DFT results

When antifluorite (NH$_4$)$_2$TeBr$_6$ is calculated with r2SCAN+rVV10, the principal EFG component V$_{zz}$ at the Br site is 35.8 ×10²¹ V/m², the bromine electric field gradient (EFG) asymmetry parameter is 0.00, the magnitude of e²qQ/h at the Br site is 267 MHz and the Br NQR frequency ν$_{NQR}$ (highest line) is 133 MHz.
When Hf$_3$CrAl$_3$Ge$_2$ [P$\bar{6}$2m, #189] is calculated with r2SCAN+SOC, the Cr orbital moment for magnetization along the c axis is -0.040 Bohr magnetons.
We ran r2SCAN+rVV10 on C$_9$H$_6$N$_2$S [P$\bar{1}$, #2] and found that its average QTAIM atomic volume of C is 10.3 Å^3, its average QTAIM atomic volume of H is 6.5 Å^3, its average QTAIM atomic volume of N is 22.6 Å^3 and its average QTAIM atomic volume of S is 25.7 Å^3.
We ran r²SCAN on ruthenium diselenide [Pa$\bar{3}$, #205] and found that its mean onsite force constant of the ruthenium atoms is 270 N/m and its mean onsite force constant of the selenium atoms is 210 N/m.
We ran r2SCAN+U and HSE06 on lithium iron(III) diphosphate [P2$_1$, #4] and found that its optical permittivity ε$_{opt}$ is 2.89, its ionic permittivity is 4.75, its real part of the refractive index is 1.70, its birefringence Δn is 0.062, its sub-bandgap reflectance is 0.067 and its electronic polarisability is 11.9 Å³ per formula unit.
When a neutral Se vacancy in In5As3Se3 [Cm] is calculated with r2SCAN+rVV10, the total magnetic moment change ΔM upon vacancy formation is 0.00 Bohr magnetons.
We ran r²SCAN on FePTe [P2$_1$/c, #14] and found that its magnetization M is 0.00 Bohr magnetons per atom.
We ran r²SCAN on manganese monoselenide [P6$_3$/mmc, #194] (remark: not the ground state; doubtful: it relaxed to a cell whose proportions differ from the given one's by over 8%) and found that its single-crystal elastic constant C44 is 23.88 GPa, its largest on-site spin moment is 4.492 Bohr magnetons, its Poisson's ratio (Hill) is 0.322, its longitudinal sound speed in the polycrystalline material is 4.575 km s⁻¹, its transverse wave speed c$_T$ in a polycrystalline solid is 2.343 km s⁻¹ and its elastic Debye temperature θ$_D$ is 285.0 K. Measurements on MnSe (cubic, Fm-3m) find a Debye temperature of 360 K.
When HfTaMn$_2$ [P4/mmm, #123] is calculated with GGA-PBEsol, the magnetization M is 0.09 Bohr magnetons per atom.
We ran r²SCAN on VMnFeAl [F$\bar{4}$3m, #216] and found that its magnetization M is 1.02 Bohr magnetons per atom. Experimentally, it has a saturation moment per atom of 0.21 μB (quaternary Heusler with Fe/Mn disorder, 3 K, isothermal magnetization).
We ran r²SCAN on ThMn2Si2 [I4/mmm] and found that its K$_0$ is 106 GPa.
We ran Eliashberg theory (on r2SCAN's linear response, with PBEsol's spin-orbit correction) on ZrTa2C3 [P-3m1] (spin-orbit: if heavy) and found that its isotropic Eliashberg T$_c$ is 6.4 K, its superconducting transition temperature from anisotropic Eliashberg theory in r2SCAN, including any correction for spin-orbit coupling is 6.4 K, its λ$_{ep}$ is 0.69, its logarithmic moment ω$_{log}$ of the Eliashberg spectral function at the r2SCAN level, after any spin-orbit correction is 25.6 meV, its Sommerfeld coefficient γ (r2SCAN, SOC-corrected where applicable) is 6.42 mJ/(mol K²) and its intrinsic London penetration depth from r²SCAN, with any correction for spin-orbit coupling is 40 nm.
We ran r2SCAN+rVV10 on Y4SbTe2S [P2/m] and found that its Y 4d projected DOS at the Fermi level (states/eV per Y atom) is 0.69, its Sb 5s projected DOS at the Fermi level (states/eV per Sb atom) is 0.006, its Sb 5p projected DOS at the Fermi level (states/eV per Sb atom) is 0.079, its Te 5s projected DOS at the Fermi level (states/eV per Te atom) is 0.005, its Te 5p projected DOS at the Fermi level (states/eV per Te atom) is 0.092 and its S 3p projected DOS at the Fermi level (states/eV per S atom) is 0.039.
We ran r²SCAN on AuSn [Pnma] and found that its DOS at the Fermi level is 0.44 per eV per atom.
When NaGd(SO$_4$)$_2$ [P2$_1$/m, #11] is calculated with r²SCAN, the site-averaged Gd spin moment (incl. induced contributions) is 7 Bohr magnetons.
When ordered ZnSi$_{0.5}$Ge$_{0.5}$Se$_3$ [R3, #146] (under uniaxial strain of +0.75% in the [0001] direction) is calculated with r2SCAN+D3(BJ), the lowest optical phonon frequency at Γ (imaginary shown as negative) is 62.57 cm⁻¹.
We ran r²SCAN on Ba3Ru2O9 [R-3c] and found that its magnetization M is 0.29 Bohr magnetons per atom.
When K on Zn's site in K3Zn2F7 [I4/mmm] is calculated with r2SCAN with HSE06 band edges (remark: further charges may be stable), the emission FWHM at room temperature for electron capture in charge state 0 is 0.80 eV.
When GeP$_7$ [P2$_1$/c, #14] is calculated with HSE06, the computed minimum direct energy gap is 1.47 eV and the computed energy gap including spin-orbit interaction is 1.12 eV.
We ran r²SCAN on A15 Nb3Pt [Pm-3n] (at 300 K) and found that its wavenumber below which vibrational modes carry 50% of the heat current is 90 cm⁻¹ and its wavenumber below which vibrational modes carry 90% of the heat current is 221 cm⁻¹.
When holes in SrSbSe2F [P4/nmm] is calculated with r2SCAN+SOC (remark: The undoped crystal's own electrons and holes change the coefficient by 10 μV/K or more up to 10¹⁹ per cm³ at 300 K, up to 10¹⁹ at 600 K and up to 10²⁰ at 900 K, and the second set's often at heavier doping and lower temperature too. Those values, of which some even have their sign reversed, hang on the gap, and on giving electrons and holes the same relaxation time. r2SCAN usually makes a gap too narrow. HSE06 gives these bands a gap of 0.06 eV), the Seebeck coefficient α for a doping density of 1e+18/cm³ at 900 K is -32 uV/K, the Seebeck coefficient α for a doping density of 1e+19/cm³ at 900 K is -15 uV/K, the Seebeck coefficient α for a doping density of 1e+20/cm³ at 900 K is 79 uV/K and the Seebeck coefficient α for a doping density of 1e+21/cm³ at 900 K is 89 uV/K.
When K$_2$LiP [Cmcm, #63] is calculated with r2SCAN+SOC, the SOC-corrected r2SCAN band gap is 1.43 eV.
We ran r2SCAN+rVV10 on C$_4$H$_6$CdN$_8$S$_2$ [P2$_1$/c, #14] and found that its principal EFG component V$_{zz}$ at the Cd site is -2.81 ×10²¹ V/m², its cadmium electric field gradient (EFG) asymmetry parameter is 0.63, its principal EFG component V$_{zz}$ at the S site is 22.2 ×10²¹ V/m², its sulfur electric field gradient (EFG) asymmetry parameter is 0.66, its magnitude of e²qQ/h at the S site is 37.2 MHz and its S NQR frequency ν$_{NQR}$ (highest line) is 19.9 MHz.
We ran MACE-MPA-0 (machine-learned potential) on Sr$_2$AgZn [Amm2, #38] and found that its E$_f$ is -0.27 eV per atom.